## SnBrI (space group Pnma)
rVV10 results
volume: 35 Å³ per atom

## Heusler TiCo₂Ga
PBEsol results
volume: 12 Å³ per atom
measured: volume = 12.47 Å³/atom (diffraction)

## Al₃P₂As (space group I4̄m2), (001) plane strained biaxially by +1.5%
PET-OMat-S (machine-learned potential) results
volume: 22 Å³ per atom

## Mn₂Bi₃ (space group R3̄c)
r2SCAN results
volume: 27 Å³ per atom

## ScNi3 (space group P63/mmc)
r2SCAN results
volume: 13 Å³ per atom

## TiAg₅ (space group P4/mmm)
PBEsol results
volume: 17 Å³ per atom

## FeCo4 (space group R-3m)
r2SCAN results
volume: 11 Å³ per atom

## ZnAlON (space group Pmc2₁)
r2SCAN results
volume: 11 Å³ per atom